ZrNi2Al5 intermetallic (space group I4/mmm, tetragonal), (1 1 4) face, non-spin-polarized; r2SCAN meta-GGA; electron work function: 4.49 eV
Rb2Na2HfTe4 (space group C222); r2SCAN meta-GGA (remark: without LO-TO splitting); highest optical phonon frequency at Γ: 223 cm^-1
Ca2WO5 (space group C2), (001) surface, ending in O over Ca; r2SCAN meta-GGA; energy of the lowest unoccupied surface state below the CBM: 0.19 eV; half the trace of the surface stress tensor (tensile positive): 0.4 N/m
Ba2YAg5S6 (barium yttrium silver sulfide) (space group C2/m, monoclinic), p-type carriers; r2SCAN + SOC; Seebeck coefficient S at T = 900 K and doping concentration 1e+18 cm⁻³: 683 μV/K; Seebeck coefficient S at T = 900 K and doping concentration 1e+19 cm⁻³: 485 μV/K; Seebeck coefficient S at T = 900 K and doping concentration 1e+20 cm⁻³: 292 μV/K; Seebeck coefficient S at T = 900 K and doping concentration 1e+21 cm⁻³: 134 μV/K
Mo2Cr3Fe (space group R-3m), +3% uniaxial strain along [11-20], other dimensions held; r2SCAN meta-GGA; softest optical mode frequency at q = 0 (negative if unstable): 104.8 cm^-1
MnFeB2 (manganese iron boride) (space group Amm2, orthorhombic); HSE06 hybrid DFT; magnetic moment per atom: 1.24 Bohr magnetons per atom [lab value: MnFeB2 (alloy, Pnma): saturation moment per atom = 0.6816 μB (magnetometry)]
Ta2Sn3S6Se4 (space group P3m1, trigonal); r2SCAN+rVV10; mass density: 5.955 g/cm^3; ⟨d_NN⟩: 2.567 Å; cell parameter a: 3.608 Å; lattice parameter c: 30.33 Å; avg. NN distance at the Ta site (6 neighbors): 2.567 Å
CV2 (space group P-3m1), +1% biaxial strain in the (11-20) plane; r2SCAN meta-GGA; mean Fermi velocity ⟨v_F⟩: 2.331 10⁵ m/s; total energy per atom referenced to zero strain: 3.350 meV atom⁻¹; mean in-plane normal stress in the tension-positive convention: 4.901 GPa
BaPd2Ag3 intermetallic (space group P6/mmm, hexagonal); r2SCAN meta-GGA; Im ε_inter at ħω = 3 eV: 8.7; Im ε_inter at ħω = 5 eV: 3.7
SnSbSe3 (space group R3m, rhombohedral); r2SCAN+rVV10; area-normalized exfoliation energy: 21.4 meV Å⁻²; exfoliation energy per atom: 59 meV atom⁻¹; monolayer DOS at E_F: 0.49 per eV per atom; vacuum level shift ΔE_vac across the layer: 0.09 eV; geometric thickness of one layer (without vdW radii): 6.87 Å
Fe6Al2GaB6 (iron aluminum gallium boride) (space group C2/m, monoclinic); DFT (PBEsol); magnetic moment per atom: 0.49 Bohr magnetons per atom
ScHfZn2 (space group P4/mmm); r2SCAN meta-GGA; theoretical band gap with SOC: 0.00 eV
Ca3AgGa2 (space group P4/mmm); r2SCAN meta-GGA; mass density: 4.144 g/cm^3; ⟨d_NN⟩: 3.160 Å; cell parameter a: 3.669 Å; lattice parameter c: 10.94 Å; avg. NN distance at the Ga site (14 neighbors): 3.369 Å
ML HfSe2/Pd(100) interface; r2SCAN+rVV10; unrelaxed work of separation W_sep: 1.318 J m-2; interfacial spacing: 2.208 Å; work function Φ of the contact: 5.192 eV; vacuum level change (sheet-covered minus bare surface): -0.170 eV
FrAl(NH2)4 (space group P4/n, tetragonal); r2SCAN+rVV10 shifted to the HSE06 gap; photon energy at which the direct absorption coefficient reaches 1 μm⁻¹: 5.09 eV; theoretical energy difference ΔE (absorption onset minus band gap): 0.47 eV; photon energy at which the direct absorption coefficient reaches 10 μm⁻¹: 6.15 eV; direct absorption coefficient at 589 nm: 0.00 per μm; ideal solar cell efficiency for a 0.5 μm thick absorber with direct absorption only: 0.0 %
amorphous La69Hf23Sc8 oxide; r2SCAN meta-GGA (remark: a learned potential made the glass); static dielectric constant ε_0: 24.6
MnRh3Pt intermetallic (space group P21/m, monoclinic); r2SCAN meta-GGA; free-carrier plasma frequency: 2.97 eV; rms Fermi velocity ⟨v_F²⟩^(1/2): 2.09 ×10⁵ m/s; resistivity–mean free path product (ρλ): 12.8 ×10⁻¹⁶ Ω m²; ħω_p,min: 2.53 eV; ω_p,max: 3.49 eV; product of bulk resistivity and mean free path (ρ_0λ) along the optimal axis: 9.48 ×10⁻¹⁶ Ω m²
rock-salt CsH (space group Fm-3m, cubic); r2SCAN+rVV10; bulk/shear modulus ratio: 1.54; longitudinal elastic wave velocity (v_l): 2.34 km s⁻¹; transverse sound velocity: 1.38 km s⁻¹; v_m: 1.53 km s⁻¹; T_D: 145 K; minimum lattice thermal conductivity: 0.29 W/mK
Bi2Se3 (bismuth selenide) (space group P21/m, monoclinic); r2SCAN + SOC (remark: The undoped crystal's own electrons and holes change the coefficient by 10 μV/K or more up to 10¹⁹ per cm³ at 600 K and up to 10²⁰ at 900 K, and the second set's often at heavier doping and lower temperature too. Those values, of which some even have their sign reversed, hang on the gap, and on giving electrons and holes the same relaxation time. r2SCAN usually makes a gap too narrow. HSE06 gives these bands a gap of 0.62 eV); ratio of electrical conductivity to relaxation time along the highest-conductivity axis at room temperature without doping: 0.00043 ×10¹⁸ per Ω m s; ratio of electrical conductivity to relaxation time along the highest-conductivity axis at 600 K without doping: 0.12 ×10¹⁸ per Ω m s; ratio of electrical conductivity to relaxation time along the highest-conductivity axis at 900 K without doping: 1.0 ×10¹⁸ per Ω m s; σ/τ (no doping, second principal direction, T = 300 K): 0.00030 ×10¹⁸ per Ω m s; σ/τ (no doping, second principal direction, T = 600 K): 0.064 ×10¹⁸ per Ω m s; σ/τ (no doping, second principal direction, T = 900 K): 0.46 ×10¹⁸ per Ω m s
MgSi2B12 (space group Pnma, orthorhombic), Ga_Si, Wyckoff 4c, x = 0.08, y = 0.25, z = 0.87, in the chemical potential limit that most favors the defect; r2SCAN with HSE06 band edges; E_f(q = +1, E_F = E_VBM): 1.76 eV; E_f(q = 0, E_F = E_VBM): 1.49 eV; E_f(q = -1, E_F = E_VBM): 2.66 eV
Mg3NiIr2 (space group Cmmm); r2SCAN meta-GGA; enthalpy of formation: -0.26 eV atom⁻¹
hexagonal BN(0001)/rhombohedral Sr3P2O8(0001); r2SCAN+rVV10 with HSE06 band edges; valence band offset (BN relative to Sr3P2O8): -1.47 eV; conduction band offset (BN relative to Sr3P2O8): -3.49 eV
MnBPO4(OH)2 (space group P3121, trigonal); r2SCAN+U; V/N: 9.7 Å³ per atom
normal spinel MgGa2O4, at T = 600 K; r2SCAN meta-GGA; median mean free path (MFP) of heat-conducting phonons: 56 nm; median group velocity of heat-carrying phonons: 4.3 km s⁻¹; median relaxation time of heat-carrying phonons: 11 ps